Within r2SCAN meta-GGA, Cs$_2$LiVO$_4$ (space group F-43m) is found to have a density of 4.41 g/cm³, an energy above competing phases of 52 meV/atom and a cohesive energy of 4.77 eV/atom.
LuAgSe2 (space group P212121) was studied in r²SCAN+rVV10, where its density equals 7.76 g/cm³, its energy above competing phases equals 6 meV/atom and its cohesive energy equals 4.62 eV/atom. As measured, LuAgSe2 (P212121) has a density of 7.64 g/cm³ (orthorhombic, AgErSe2 type, X-ray density).
IrCuAl$_2$ (space group P4/mmm) was studied in DFT (PBE), where its lowest optical phonon at the zone centre (negative if imaginary) equals 97.88 cm⁻¹.
Within DFT (PBEsol), rock-salt KBr (pressurized to 3 GPa) (remark: doubtful) is found to have a mean linear thermal expansion coefficient at 300 K of 19.95 10⁻⁶/K and a mean Grüneisen parameter at 300 K of 1.339. Experiment gives KBr (Fm-3m) at ambient pressure a linear thermal expansion coefficient of 43 10⁻⁶/K (293 to 333 K) and a Grüneisen parameter of 1.49 (283 K).
The neutral thallium vacancy in Tl$_2$SiF$_6$ (space group Fm-3m) (36-atom simulation cell) was studied in r²SCAN+rVV10, where its net spin moment of the cell equals 1 μB and its largest spin moment on one atom equals 0.378 μB.
TiTaGe2 (space group P4/mmm) was studied in r2SCAN meta-GGA, where its elastic Debye temperature equals 339.9 K.
Cs$_3$BaBr$_5$ (space group C2/c) was studied in HSE06 hybrid DFT, where its computed least direct gap equals 5.45 eV.
Na$_{11}$Li(PO$_4$)$_4$ (space group P-42$_1$c) was studied in r2SCAN meta-GGA, where its electronic permittivity equals 2.30, its lowest optical vibration equals 71 cm⁻¹, its highest vibration at Γ, with the longitudinal shift equals 1100 cm⁻¹ and its polar coupling factor 1/ε∞ − 1/ε0 equals 0.279.
Within r2SCAN meta-GGA, BaFeI4 (space group P21/m) is found to have a density of 4.42 g/cm³, an energy above competing phases of 85 meV/atom and a cohesive energy of 3.11 eV/atom.
Within CHGNet 0.3.0 (machine-learned potential), ZnTe (space group F-43m) (+1% biaxial strain in the (111) plane) is found to have a volume of 29.8 Å³ per atom. Measurements on unstrained ZnTe (F-43m) find a volume of 28.22 Å³/atom (diffraction).
Within r²SCAN+D4, WMoSe$_2$S$_2$ (space group P-6m2) is found to have a hole mass in the lightest direction of 0.72 mₑ, a hole mass in the heaviest direction of 1.06 mₑ, a holes' distance to the next band at their edge of 1.06 eV and a mean electron mass within the layers of 0.29 mₑ.
PdNb$_2$Se$_5$ (space group C2/m) was studied in r²SCAN+rVV10, from the Fermi surface, where its mean plasma frequency equals 1.04 eV.